Calculated properties

Task: estimate the r²SCAN result for amorphous Si-Al-O-N (cation ratio Si:Al = 60:40, N/(N+O) = 0.05) (remark: a learned potential made the glass).
Answer: static dielectric constant 5.53

Q: What does HSE give for Cu2 Na2 O6 Te1 in C2/m, #12?
A: The calculated band gap is 3.93 eV.

Q: What does r2SCAN+rVV10 give for AgAlGeSe4 in I-4 (at 300 K)?
A: The frequency below which phonons contribute 50% of κ_L in 100 nm grains is 36 cm-1 and the frequency below which phonons contribute 90% of κ_L in 100 nm grains is 89 cm-1.

Task: estimate the HSE06 + spin-orbit coupling result for Bi2 S3 Sb2 in R3̄m, #166.
Answer: undoped electrical conductivity over relaxation time at 300 K 0.073 ×10¹⁸ per Ω m s, undoped electrical conductivity over relaxation time at 600 K 1.4 ×10¹⁸ per Ω m s and undoped electrical conductivity over relaxation time at 900 K 4.7 ×10¹⁸ per Ω m s

Task: estimate the GGA-PBEsol result for Ag1 Cu3 in I4/mmm, #139.
Answer: lowest ω_opt(Γ) (< 0 if imaginary) 126.9 cm-1, ab-plane electron-phonon resistivity at 300 K 2.133 micro-ohm cm, c-axis electron-phonon resistivity at 300 K 1.979 micro-ohm cm, total EPC strength λ 0.139 and electron MFP at 300 K 36.44 nm

Task: estimate the r2SCAN + spin-orbit coupling result for electrons in Ca6Si2O in Fm-3m (remark: The undoped crystal's own electrons and holes change the coefficient by 10 μV/K or more up to 10¹⁸ per cm³ at 600 K and up to 10¹⁹ at 900 K, and the second set's often at heavier doping and lower temperature too. Those values hang on the gap, and on giving electrons and holes the same relaxation time. r2SCAN usually makes a gap too narrow. HSE06 gives these bands a gap of 0.73 eV).
Answer: peak thermoelectric power factor per relaxation time at 300 K 5.0 ×10¹⁰ W/(m K² s), peak thermoelectric power factor per relaxation time at 600 K 13 ×10¹⁰ W/(m K² s) and peak thermoelectric power factor per relaxation time at 900 K 31 ×10¹⁰ W/(m K² s)

Q: What does r²SCAN give for manganese borohydride (Mn(BH₄)₂) in P4̄n2, #118?
A: The electron occupation of the 3d subshell per manganese atom is 5.3, the occupied Mn 3d band center relative to the valence band maximum is -1.58 eV, the electron occupation of the 2p subshell per boron atom is 2.8, the occupied B 2p band center relative to the valence band maximum is -2.55 eV, the electron occupation of the 1s subshell per hydrogen atom is 1.0 and the occupied H 1s band center relative to the valence band maximum is -3.81 eV.

Task: estimate the MACE-MPA-0 (machine-learned potential) result for Ag1 Mg1 Zr1 in P4/nmm, #129.
Answer: V/N 20.6 Å^3/atom

Task: estimate the r²SCAN result for Mn1 Sn1 in P6/mmm, #191.
Answer: G-modulus 48 GPa and Young's modulus 116 GPa

Q: What does r²SCAN give for Mg1 Ta1 Zr1 in Cmme, #67?
A: The intraband plasma frequency is 4.05 eV, the square root of the mean-square Fermi velocity is 3.81 ×10⁵ m/s, the resistivity–mean free path product (ρλ) is 13.0 ×10⁻¹⁶ Ω m², the lowest Drude plasma frequency is 2.38 eV, the highest plasma frequency ω_p in any direction is 5.02 eV and the product of bulk resistivity and mean free path (ρ_0λ) along the optimal axis is 8.29 ×10⁻¹⁶ Ω m².

Task: estimate the rMS-RPBEl result for Ir4 Mn1 in C2/m, #12 (under an applied pressure of 2 GPa).
Answer: electronic DOS in a window of about ±0.4 eV centered on the Fermi energy 0.831 states/eV per atom and maximum spin magnetic moment on a single atom 3.027 μB

Task: estimate the MACE-MPA-0 (machine-learned potential) result for Pt2 Si1 Zn1 in P2₁/m, #11.
Answer: lowest ω_opt(Γ) (< 0 if imaginary) 52.92 cm-1

Task: estimate the r²SCAN result for Ba1 Mg1 Sn1 in P4/nmm, #129.
Answer: intraband plasma frequency 1.22 eV, square root of the mean-square Fermi velocity 4.70 ×10⁵ m/s, resistivity–mean free path product (ρλ) 167 ×10⁻¹⁶ Ω m², lowest Drude plasma frequency 0.68 eV, highest plasma frequency ω_p in any direction 1.41 eV and product of bulk resistivity and mean free path (ρ_0λ) along the optimal axis 131 ×10⁻¹⁶ Ω m²

Q: What does r²SCAN give for Cu2 Hf1 S2 Se1 in C2/m, #12?
A: The elastic tensor component C46 is 1.1 GPa.

Task: estimate the LDA result for B2 Ti1 V1 in P2₁/m, #11 (4/4 superlattice) (remark: doubtful: it includes the strain energy of another functional's geometry).
Answer: ΔE_f -0.90 eV/atom

Task: estimate the r²SCAN result for ordered Mg₀.₇₅Zn₀.₂₅Se in P4̄3m, #215.
Answer: Kurtz–Perry effective second-harmonic generation coefficient d_KP 4.66 pm/V, maximum SHG coefficient d for parallel pump and harmonic polarizations 6.37 pm/V, refractive index (RI) 2.169 and Miller coefficient 0.092 pm/V

Task: estimate the evGW0@PBEsol result for MgZnCd2Te4 in Cm (+3% biaxial strain in the (010) plane).
Answer: calculated minimum direct band gap 1.611 eV

Task: estimate the r2SCAN+U result for As1 Li1 Mn1 O5 in P1̄, #2.
Answer: rms displacement u_rms of As along [100] at T = 298 K 0.060 angstrom, rms vibrational amplitude of As in the b direction at 298 K 0.059 angstrom, As c-axis RMS displacement at 298 K 0.062 angstrom, rms displacement u_rms of O along [100] at T = 298 K 0.077 angstrom, rms vibrational amplitude of O in the b direction at 298 K 0.082 angstrom and O c-axis RMS displacement at 298 K 0.082 angstrom

Q: What does r2SCAN+rVV10 give for Cs1 K1 Se3 in Cmc2₁, #36?
A: The ΔE_f is -0.98 eV/atom.

Task: estimate the GGA-PBEsol result for Te substituting for Se (site 1 of 7) in a sheet of In2Ga6Se7S (1 in 14).
Answer: VBM depth below vacuum 5.78 eV

Q: What does GGA-PBEsol give for TaV3Si2C2 in P3m1?
A: The bulk modulus is 220 GPa.

Q: What does r²SCAN give for O11 P2 W2 in Pnma, #62 (for T = 600 K)?
A: The lattice thermal conductivity (k_L) is 1.8 W m-1 K-1, the lattice thermal conductivity κ_pure of isotopically pure material is 1.8 W m-1 K-1, the phonon thermal conductivity κ_ph in grains of size 100 nm is 1.6 W m-1 K-1, the lattice component of thermal diffusivity is 0.65 mm²/s, the isochoric heat capacity Cv is 2.70 MJ/(m³ K) and the heat-capacity-weighted anharmonic phonon linewidth as a percentage of frequency is 4.1.

In the lab, GeO2 (rutile, P42/mnm) shows a band gap of 4.68 eV.
Q: What does HSEsol give for germanium dioxide (GeO₂) in Pna2₁, #33?
A: The calculated minimum direct band gap is 5.650 eV.

Q: What does r2SCAN+rVV10 give for C₁₄H₁₀ClN₃Pd in C2/c, #15?
A: The electron m* at 11° relative to [101̄] is 4.8 m₀, the electron effective mass along the b axis is 6.5 m₀ and the electron m* at 23° relative to [101] is 7.3 m₀.

Q: What does HSE give for Mo3 Si2 V3 in R3̄, #148 (2/2 superlattice)?
A: The calculated band gap is 0.00 eV.

Task: estimate the r2SCAN+U shifted to the HSE06 gap result for Bi1 Co1 F6 Na1 in P3̄1c, #163.
Answer: direct absorption edge (α = 1 μm⁻¹) 5.49 eV, calculated absorption onset relative to the band gap 0.54 eV, direct absorption edge (α = 10 μm⁻¹) 6.20 eV, coefficient of direct absorption for 589 nm light 0.00 per μm and ideal solar cell efficiency η (thickness L = 0.5 μm, direct absorption) 0.0 %

Q: What does HSE give for Ba1 Br1 Eu1 P1 in R3m, #160?
A: The calculated band gap is 1.09 eV.

Q: What does GGA-PBEsol give for Ag2 Co1 Ga1 Sc4 in R3̄m, #166?
A: The bulk modulus is 99 GPa.

Measurements on ZrSi2 (Cmcm) find a volume of 16.79 Å³/atom (diffraction).
Task: estimate the r²SCAN result for zirconium disilicide (ZrSi₂) in Fddd, #70.
Answer: V/N 16.6 Å^3/atom

Q: What does r²SCAN give for B1 Pd4 Pt2 in Fddd, #70?
A: The DOS at the Fermi level is 0.76 per eV per atom.

Q: What does r²SCAN give for a (010)-oriented surface of scotlandite (lead sulfite) (8.0-Å-thick slab)?
A: The mean nearest-neighbour distance is 1.728 angstrom, the separation of the film's two opposite outermost atomic planes is 7.581 angstrom and the shortest interatomic distance is 1.507 angstrom.

Q: What does HSE06 + spin-orbit coupling give for positive charge carriers (holes) in barium digermanate (BaGe₂O₅) in Cmce, #64?
A: The Seebeck coefficient at 300 K and a carrier concentration of 1e+18 cm⁻³ is 664 uV/K, the Seebeck coefficient at 300 K and a carrier concentration of 1e+19 cm⁻³ is 466 uV/K, the Seebeck coefficient at 300 K and a carrier concentration of 1e+20 cm⁻³ is 269 uV/K and the Seebeck coefficient at 300 K and a carrier concentration of 1e+21 cm⁻³ is 85 uV/K.